First-principles data

Crystal; Space group; Case; Functional; Remark; Result; expt.
Ta2W3Mo2; R-3m; -; r2SCAN; -; "modulus of rigidity 120 GPa; Young's modulus of elasticity 313 GPa; Poisson's ratio ν 0.31; mass density 16.1 g/cm^3; bulk modulus 274 GPa; A_U 0.20"; -
Cr8Rh; I4/mmm; -; r2SCAN; -; magnetization M 0.00 μ_B/atom; -
HfCuGe; Pnma; (210) slab, Ge termination above Hf; r2SCAN; -; outward relaxation of surface Ge atoms relative to the slab center 0.04 angstrom; -
Pd4CuIn; C2/m; -; PBEsol; -; lowest Γ-point phonon frequency excluding acoustic modes (imaginary reported as negative) 103.7 cm-1; -
SnPbAs2; R3m; +3.6% shear strain between [11-20] and [1-100]; HSE06; -; calculated electronic band gap 0.00 eV; -
SbAsP2; R3m; -; r2SCAN+rVV10; -; "hyperbolic spectral bandwidth Δ(ħω) 0.00 eV; ⟨ε_2^inter⟩ (800–2500 nm) 17"; -
Lu3PdNi2; P4/mmm; -; HSE06; -; calculated electronic band gap 0.00 eV; -
Sn2Pb3Si3; Amm2; (001) in-plane biaxial strain of -1.5%; PBEsol; -; "strain energy 2.858 meV/atom; mean in-plane stress σ_∥ (positive = tensile) -0.988 GPa"; -
RbK2Bi; Fm-3m; -; PBEsol; -; calculated E_g^dir 0.270 eV; -
Sc2ZrRu; P4/mmm; -; r2SCAN; -; "max. atomic moment 0.36 Bohr magnetons; μ_0M_s 0.00 T; spin polarization ratio at the Fermi energy (absolute value) 0.00 %; FM stabilisation energy against the most favourable competing order -5.3 meV per magnetic atom"; -
InAlO3; R3c; neutral vacancy on the O sublattice, oxygen chemical potential at its upper limit; r2SCAN; -; defect formation enthalpy ΔH_f 5.23 eV; -
CeRu2B2; Fddd; -; r2SCAN; -; largest sphere-integrated spin magnetic moment 0.65 Bohr magnetons; -
Hf5Te4; I4/m; -; r2SCAN; -; DOS at E_F with SOC 0.59 per eV per atom; -
L12 MnNi3; Pm-3m; -; r2SCAN; without LO-TO splitting; maximum zone-center phonon frequency (no LO-TO splitting) 298 cm-1; -
junction between β-Ga2O3 and β-AlIn0.25Ga0.75O3, strained to β-AlGaO3 (−201); -; -; a dielectric-dependent hybrid with spin–orbit coupling; -; "barrier height for electrons going from β-Ga2O3 to β-AlIn0.25Ga0.75O3 0.581 eV; calculated bandgap of β-Ga2O3 5.244 eV; calculated bandgap of β-AlIn0.25Ga0.75O3 5.849 eV"; -
wurtzite CdS; P63mc; +2% uniaxial strain parallel to [0001]; r2SCAN+D3(BJ)-ATM; without LO-TO splitting; maximum zone-center phonon frequency (no LO-TO splitting) 297 cm-1; CdS (F-43m): highest zone-centre phonon = 246 cm⁻¹ (film, 4.1 nm, 100 K, in situ resonant Raman)
Cu0.25Ag0.75GaTe2; I-42d; random alloy; HSE06; -; "calculated electronic band gap E_g with SOC included 1.06 eV; calculated bandgap bowing coefficient b 0.21 eV"; -
VP4O12; C2/c; -; r2SCAN+U; -; V/N 12.2 Å³/atom; -
K2Zn3Po4; P-4m2; spin-unpolarized; r2SCAN; -; "mass density 6.05 g/cm^3; cohesion energy 2.20 eV atom⁻¹"; -
full-Heusler MgPd2Sb; -; -; linear response in r2SCAN; -; electron-phonon coupling parameter λ_el-ph 0.80; electron–phonon coupling constant = 0.56 (full Heusler (MnCu2Al type), ceramic, by McMillan's formula, heat capacity with inverted McMillan formula)
AgZrSi2O7; C2; -; r2SCAN; -; mass density 4.49 g/cm^3; -
AlPO4; I-4; -; r2SCAN; -; electron band mass 0.57 m_e; -
CaMnInBr5; C2/c; -; r2SCAN+U+rVV10; -; calculated electronic band gap 3.51 eV; -
ZrHTeBr; R3m; -; r2SCAN with spin–orbit coupling; -; "SOC-induced valence-band spin splitting 200 meV; energy separation of the spin-split conduction bands 41 meV"; -